Computed values

Q: What does rVV10 give for rhombohedral tetraarsenic triselenide (R-3m, #166)?
A: The lowest zone-center optical phonon frequency (negative if imaginary) is 15.11 1/cm.

Q: What does r2SCAN give for tetragonal CaIn3 (I4/mmm, #139)?
A: The ε2^inter(3 eV) is 7.6 and the ε2^inter(5 eV) is 3.0.

Task: estimate the r2SCAN result for tetragonal TiV (P4/nmm, #129).
Answer: log-log slope of magnetic moment versus volume 2.92 and inverse volume compressibility 104 GPa

Task: estimate the PBEsol result for L10 iron platinum (P4/mmm, #123).
Answer: ρ(300 K) 4 micro-ohm cm

Q: What does HSE06 + SOC give for electron carriers in monoclinic SbSe2 (C2/m, #12)?
A: The S (300 K, doping 1e+18 cm⁻³) is -405 uV/K, the S (300 K, doping 1e+19 cm⁻³) is -214 uV/K, the S (300 K, doping 1e+20 cm⁻³) is -77 uV/K and the S (300 K, doping 1e+21 cm⁻³) is -34 uV/K.

Q: What does r2SCAN give for monoclinic Sc2Mo2C3 (C2/m, #12)?
A: The elastic shear modulus is 118 GPa, the elastic modulus is 286 GPa, the Poisson's coefficient ν is 0.22, the mass per unit volume is 5.79 g cm⁻³, the inverse volume compressibility is 155 GPa and the elastic anisotropy index Aᵁ is 0.56.

Experimentally, C5H9Br4FeN2 (P21) has a volume of 15.59 Å³/atom (298 K, diffraction).
Task: estimate the r2SCAN+rVV10 result for monoclinic C5H9Br4FeN2 (P2_1, #4).
Answer: average volume per atom 14 Å³/atom

Task: estimate the r2SCAN+rVV10 result for tetragonal cadmium sulfide (P4_2/mnm, #136) (at a temperature of 300 K).
Answer: phonon frequency below which 50% of the heat is carried 37 1/cm and phonon frequency below which 90% of the heat is carried 117 1/cm

Task: estimate the r2SCAN+rVV10 with HSE06 band edges result for interstitial H in La2MgZnTe5 (Cmc21) (in the growth that favours it most).
Answer: energy of formation for net charge +1 with the electron chemical potential at the VBM 1.25 eV, energy of formation for net charge 0 with the electron chemical potential at the VBM 2.08 eV and energy of formation for net charge -1 with the electron chemical potential at the VBM 2.58 eV

Task: estimate the r2SCAN + SOC result for monoclinic Ni8Rh2Zn (C2/m, #12).
Answer: upper bound on (BH)_max 84 kJ/m³ and spin magnetization μ₀M 0.65 T

Task: estimate the r2SCAN result for PtTe2 (P-3m1) (+1% uniaxial strain along [11-20]).
Answer: lowest zone-center optical phonon frequency (negative if imaginary) 106.8 1/cm

Task: estimate the MACE-MPA-0 (machine-learned potential) result for hexagonal Sr2NiCuSb2 (P-6m2, #187).
Answer: G_Hill 29.17 GPa, Hill-averaged Young's modulus 73.00 GPa, elastic stiffness constant C11 102.8 GPa, elastic stiffness constant C12 42.66 GPa, elastic stiffness constant C13 25.21 GPa and elastic stiffness constant C33 65.40 GPa

Task: estimate the r2SCAN result for In substituting for Cd in cubic RbCdF3 (Pm-3m) (1 in 7).
Answer: substitution energy E_sub 0.5 eV

Q: What does r2SCAN+D3(BJ) give for orthorhombic InGa2AlAs4 (Pmm2, #25)?
A: The average volume per atom is 24 Å³/atom.

Q: What does r2SCAN give for tetragonal BaMg2Ga (P4/nmm, #129)?
A: The electronic DOS at the Fermi energy is 0.55 per eV per atom.

Task: estimate the r2SCAN result for Cs2FeSe2O6 (R-3m).
Answer: average volume per atom 18 Å³/atom

Q: What does LDA (VWN) give for cubic Ag7In (Fm-3m, #225)?
A: The average DOS within approximately ±0.2 eV of the Fermi level is 0.210 states/eV per atom.

Q: What does r2SCAN give for Sr3Zn9In2 (Immm)?
A: The bare intraband plasma frequency ħω_p is 4.40 eV, the minimum unscreened ħω_p over polarizations is 4.06 eV, the first (lowest) plasmon energy is 11.27 eV, the localised surface plasmon Q factor (−ε1/ε2) for 633 nm light is 0.58, the solar absorptance of an opaque sample is 29 % and the fraction of daylight transmitted by a 10-nm-thick film is 20 %.

Q: What does MACE-MPA-0 (machine-learned potential) give for tetragonal Gd4BiSbN4 (P4/mmm, #123) (remark: doubtful: it relaxed to a cell whose proportions differ from the given one's by over 8%)?
A: The average volume per atom is 21 Å³/atom.

Q: What does r2SCAN give for monoclinic YSc3O8 (Cm, #8)?
A: The lowest zone-center optical phonon frequency (negative if imaginary) is 151.8 1/cm, the average electronic part of the relative permittivity is 4.330 and the static refractive index n(0) averaged over directions is 2.081.

Q: What does r2SCAN give for orthorhombic CsPbInF6 (Imma, #74)?
A: The density-of-states mass of conduction electrons is 1.0 m₀, the NC (300 K) is 2.6e+19 cm⁻³, the energy separation to the next conduction band is 1.26 eV, the mh* is 2.6 m₀, the DOS effective mass m*_DOS (holes) is 8.1 m₀ and the NV (300 K) is 5.8e+20 cm⁻³.

Task: estimate the r2SCAN result for triclinic Ag2GaBSe3S (P1, #1).
Answer: hole effective mass (harmonic mean over directions) 0.760 m₀, Γ-point frequency of the computational cell's topmost phonon branch 596.0 1/cm and enthalpy of mixing ΔH_mix from the I-4 end members Ag2GaBS4 and Ag2GaBSe4 0.892 meV per atom

Task: estimate the PBEsol result for rhombohedral CrRuIrGa (R3m, #160) (-1% [1-100] uniaxial strain).
Answer: strain energy per atom 1.506 meV per atom and uniaxial normal stress (compression negative) -3.647 GPa

Task: estimate the PBEsol result for TiAlTa2O8 (I-4).
Answer: average DOS within approximately ±0.4 eV of the Fermi level 0.402 states/eV per atom, spin polarisation of the electronic states near the Fermi level 45.31 % and highest spin moment of any atom 0.532 μB

Q: What does SevenNet-l3i5 (machine-learned potential) give for monoclinic Rb2SrPb2Se4 (C2/m, #12)?
A: The G_Hill is 4.83 GPa, the Hill-averaged Young's modulus is 13.14 GPa, the Poisson's ratio (Voigt–Reuss–Hill average) is 0.359, the polycrystalline P-wave velocity is 2.117 km/s, the speed of sound (shear waves, polycrystal) is 0.993 km/s and the Debye temperature (elastic) is 99.67 K.

Task: estimate the r2SCAN result for Ni5Ge (Cmmm).
Answer: electric field gradient Vzz at Ge 0.23 ×10²¹ V/m², EFG asymmetry parameter η at the Ge site 0.72, absolute value of eQV_zz/h at the germanium nucleus 1.11 MHz and highest ν_NQR(Ge) 0.177 MHz

Q: What does r2SCAN+U+rVV10 give for monoclinic Au2VBr6 (C2/c, #15)?
A: The mean Bader atomic volume of gold is 26.9 Å³, the mean Bader atomic volume of vanadium is 9.6 Å³ and the mean Bader atomic volume of bromine is 31.8 Å³.

Q: What does r2SCAN + SOC give for rhombohedral SrCaTeSe (R3m, #160)?
A: The undoped Seebeck coefficient at 900 K is -378 uV/K.

Q: What does r2SCAN give for orthorhombic Y4InCBi (Cmcm, #63)?
A: The Y 4d orbital occupancy per atom is 1.9, the In 5s orbital occupancy per atom is 1.2, the DOS-weighted average of E − EF over occupied In 5s states is -5.61 eV, the In 5p orbital occupancy per atom is 2.7, the DOS-weighted average of E − EF over occupied In 5p states is -1.33 eV and the C 2p orbital occupancy per atom is 3.3.

Q: What does r2SCAN+rVV10 shifted to the HSE06 gap give for monoclinic C8H18N2NiP2S2 (P2_1/c, #14)?
A: The static refractive index n(0) is 1.79, the ion-clamped dielectric constant is 3.20, the refractive index at 589 nm is 1.83, the long-wavelength birefringence is 0.216, the 589 nm birefringence is 0.235 and the Abbe number (νd) is 27.

Q: What does r2SCAN+rVV10 give for trigonal Li2TeCl6 (P-31m, #162)?
A: The C11 is 47.2 GPa, the C12 is 12.2 GPa, the C13 is 5.9 GPa, the C33 is 22.6 GPa, the C44 is 5.1 GPa and the C15 is 1.2 GPa.

Task: estimate the r2SCAN+rVV10 result for tetragonal CaAc2Ge2 (P4/mbm, #127).
Answer: net spin moment 0.0 Bohr magnetons per atom